Within revTPSS, V4CN3 (Cmm2) is found to have an average DOS within approximately ±0.2 eV of the Fermi level of 0.583 states/eV per atom. Within DFT-r2SCAN, NbBAsO (P4/nmm) is found to have an average DOS within approximately ±0.2 eV of the Fermi level of 0.453 states/eV per atom. Experimentally, CaMn2Sb2 (trigonal CaAl2Si2-type, P-3m1) has an ordered moment of 2.8 μB (for Mn, neutron diffraction). Within DFT-r2SCAN, the calcium manganese antimonide CaMn2Sb2 (P2_1/m) (remark: doubtful: it relaxed to a cell whose proportions differ from the given one's by over 8%) is found to have an average DOS within approximately ±0.2 eV of the Fermi level of 0.347 states/eV per atom, a spin polarisation near the Fermi level of 43.47 % and a maximum site-projected spin moment of 4.274 μ_B. The (100) surface of CrB-type NbB (Cmcm) (4.9 Å film) was studied in DFT-PBEsol, where its average DOS within approximately ±0.2 eV of the Fermi level equals 0.769 states/eV per atom. Within DFT (LDA), Lu3C2 (P-3m1) is found to have an average DOS within approximately ±0.2 eV of the Fermi level of 0.489 states/eV per atom. Within optPBE-vdW, the (101) facet of Pt4AgCu5 intermetallic (P4/mmm) (10.8 Å slab) is found to have an average DOS within approximately ±0.2 eV of the Fermi level of 0.716 states/eV per atom. Within DFT-PBEsol, the titanium antimonide Ti3Sb (Pm-3m) is found to have an average DOS within approximately ±0.2 eV of the Fermi level of 1.467 states/eV per atom, a mean Fermi velocity ⟨vF⟩ of 2.249 10⁵ m/s, a ħω_p (directional average) of 3.895 eV and a direction-averaged ρλ of 9.489 10⁻¹⁶ Ω m². CN4Sc5 (I4/m) was studied in DFT-r2SCAN, where its average DOS within approximately ±0.2 eV of the Fermi level equals 0.287 states/eV per atom. Within DFT (LDA), Nb5W4Co (P4/mmm) is found to have an average DOS within approximately ±0.2 eV of the Fermi level of 0.762 states/eV per atom. Within DFT-HSE06, Ba2Au2Zn (C2/m) (+1.6% biaxial strain in the (001) plane, other dimensions held) is found to have an average DOS within approximately ±0.2 eV of the Fermi level of 0.582 states/eV per atom. Measurements on unstrained AlCo2Nb (Fm-3m) find an ordered moment of 0.67 μB (for Co). Within DFT-PBEsol, L21 AlCo2Nb ([001], [110] shear strain component = +1.5%) is found to have an average DOS within approximately ±0.2 eV of the Fermi level of 0.355 states/eV per atom, a mean Fermi velocity ⟨vF⟩ of 3.078 10⁵ m/s, a spin polarisation near the Fermi level of 51.35 %, a maximum site-projected spin moment of 1.014 μ_B, an energy difference ΔE with respect to the unstrained lattice of 1.112 meV atom⁻¹ and a τ_shear of 1.848 GPa. Within DFT-PBEsol, the (10-10) surface of SrAu2Cu (R-3m) (7.7 Å film) (remark: doubtful) is found to have an average DOS within approximately ±0.2 eV of the Fermi level of 0.304 states/eV per atom. the molybdenum phosphide MoP (P6_3/mmc) (+1% isotropic strain within the (0001) plane) was studied in WC, where its average DOS within approximately ±0.2 eV of the Fermi level equals 0.425 states/eV per atom and its mean Fermi velocity ⟨vF⟩ equals 5.863 10⁵ m/s. Within DFT-HSE06, AlIn2P2Sb (P-3m1) is found to have an average DOS within approximately ±0.2 eV of the Fermi level of 0.315 states/eV per atom. Ta2IrAl5 intermetallic (C2/m) was studied in v2-sregTM, where its average DOS within approximately ±0.2 eV of the Fermi level equals 0.518 states/eV per atom. Within DFT-PBEsol, the magnesium niobium boride MgNb2B6 (P6/mmm) is found to have an average DOS within approximately ±0.2 eV of the Fermi level of 0.160 states/eV per atom. Within vdW-DF2, the scandium sulfide Sc3S4 (I4/mmm) is found to have an average DOS within approximately ±0.2 eV of the Fermi level of 0.338 states/eV per atom. Within DFT-PBEsol, the (11-20) facet of Ti2Ni3Cu intermetallic (P-3m1) (4.1 Å slab) is found to have an average DOS within approximately ±0.2 eV of the Fermi level of 0.975 states/eV per atom. Within DFT-HSE06, Ga3InN2Sb2 (Cm) is found to have an average DOS within approximately ±0.2 eV of the Fermi level of 0.104 states/eV per atom. Within TPSS, the thallium arsenide TlAs2 (P6/mmm) is found to have an average DOS within approximately ±0.2 eV of the Fermi level of 0.447 states/eV per atom and a mean Fermi velocity ⟨vF⟩ of 9.949 10⁵ m/s. Within DFT-r2SCAN, the lanthanum platinum palladium phosphide La2PtPdP2 (P-6m2) (+1% isotropic strain within the (0001) plane) is found to have an average DOS within approximately ±0.2 eV of the Fermi level of 0.244 states/eV per atom, an energy difference ΔE with respect to the unstrained lattice of 3.265 meV atom⁻¹ and a direction-averaged in-plane stress σip (positive for tension) of 2.406 GPa. the nickel gallium arsenide Ni5GaAs (P4/mmm) was studied in LAK, where its average DOS within approximately ±0.2 eV of the Fermi level equals 0.240 states/eV per atom. Ta3Fe intermetallic (P4/mmm) was studied in DFT (LDA), where its average DOS within approximately ±0.2 eV of the Fermi level equals 0.712 states/eV per atom, its mean Fermi velocity ⟨vF⟩ equals 4.398 10⁵ m/s, its spin polarisation near the Fermi level equals 10.27 % and its maximum site-projected spin moment equals 0.567 μ_B. Within DFT-HSE06, ZrTaMo2 intermetallic (Fm-3m) is found to have an average DOS within approximately ±0.2 eV of the Fermi level of 1.024 states/eV per atom and a mean Fermi velocity ⟨vF⟩ of 5.819 10⁵ m/s.